Rb₂MnBr₅ [No. 123]
functional: r²SCAN
ρ_calc: 3.61 g/cm^3
energy relative to competing phases: 11 meV per atom
cohesive energy: 2.93 eV/atom

Cs₃PdH₃ [No. 123]
functional: r2SCAN+rVV10
ρ_calc: 4.38 g/cm^3
energy relative to competing phases: 46 meV per atom
cohesive energy: 2.24 eV/atom

Rb₂Pt₃O₈ [No. 12]
functional: r²SCAN
remark: the magnetic order is undecided
maximum local moment m_max: 0.22 Bohr magnetons
saturation magnetization: 0.00 T
spin polarization ratio at the Fermi energy (absolute value): 0.0 %
energy of the lowest non-ferromagnetic order relative to the ferromagnetic state: -1 meV per magnetic atom

MgAl2O4 spinel [Fd-3m], -4.5% biaxial strain in the (001) plane, other dimensions held
functional: PBE0@PBE
calculated minimum direct band gap: 8.764 eV

KTaO3 [Pm-3m], -3.6% biaxial strain in the (001) plane, other dimensions held
functional: GGA-PBE
electron band mass: 0.38 m₀
measured: unstrained KTaO3 (perovskite, Pm-3m): electron mass 0.8 m_e (density-of-states, Seebeck coefficient)

Ag2CuNbSe4 [I222]
functional: vdW-DF-cx
calculated monolayer E_g,dir − E_g: 0.41 eV
single-layer E_vac − E_VBM (E_vac − E_F for a metal): 5.17 eV
vacuum level difference across the freestanding monolayer: 0.00 eV
calculated band gap increase from bulk to freestanding monolayer: 0.06 eV
net magnetic moment per unit area of a freestanding monolayer: 0 μB per nm²

rutile NiF₂ [No. 136]
functional: CHGNet 0.3.0 (machine-learned potential)
remark: not the ground state
elastic constant C44: 20.88 GPa
ν_VRH: 0.364
v_L (polycrystal): 4.699 km s⁻¹
polycrystalline transverse sound velocity: 2.171 km s⁻¹
elastic Debye temperature θ_D: 322.2 K
measured: C44 46.5 GPa (300 K, ultrasonic pulse superposition), Poisson's ratio 0.331 (rutile, 300 K, Hill average from single-crystal elastic constants, ultrasonic pulse), longitudinal speed of sound 6.147 km/s (rutile, 300 K, isotropic Hill average from single-crystal elastic constants, ultrasonic pulse), transverse speed of sound 3.088 km/s (rutile, 300 K, isotropic Hill average from single-crystal elastic constants, ultrasonic pulse), Debye temperature 461.9 K (rutile, 300 K, from elastic constants, from Hill average sound velocities at room temperature, ultrasonic pulse)

Zn₂SSe [No. 156], sulfur-site chlorine, under +1% of biaxial strain in the (0001) plane, 1 in 9
functional: GGA-PBE
lattice parameter along the a axis: 3.985 Å
length of lattice vector c: 6.477 Å
average distance from the dopant site to its 4 nearest neighbors: 2.633 Å
relative change in volume per atom: 0.528 %

Nb3Sb [Pm-3n]
functional: GGA-PBEsol
compression modulus: 188 GPa

Zr₂AsTe₂ [No. 166]
functional: r2SCAN, for the best-conducting or the mean polarisation
lowest plasmon resonance energy (max-conductivity or avg. polarization): 18.05 eV

LaIrS₃ [No. 63]
functional: Slack's formula on r2SCAN's elastic constants
κ_lat at room temperature from Slack's equation: 6.9 W/(m K)

Nb [Im-3m], -0.75% biaxial strain in the (001) plane
functional: LDA
density of electronic states g(E) within roughly 0.2 eV on either side of the Fermi level: 1.456 states/eV per atom
average Fermi velocity: 5.807 10⁵ m/s
total energy per atom referenced to zero strain: 1.243 meV per atom
average in-plane stress (tensile positive): -1.772 GPa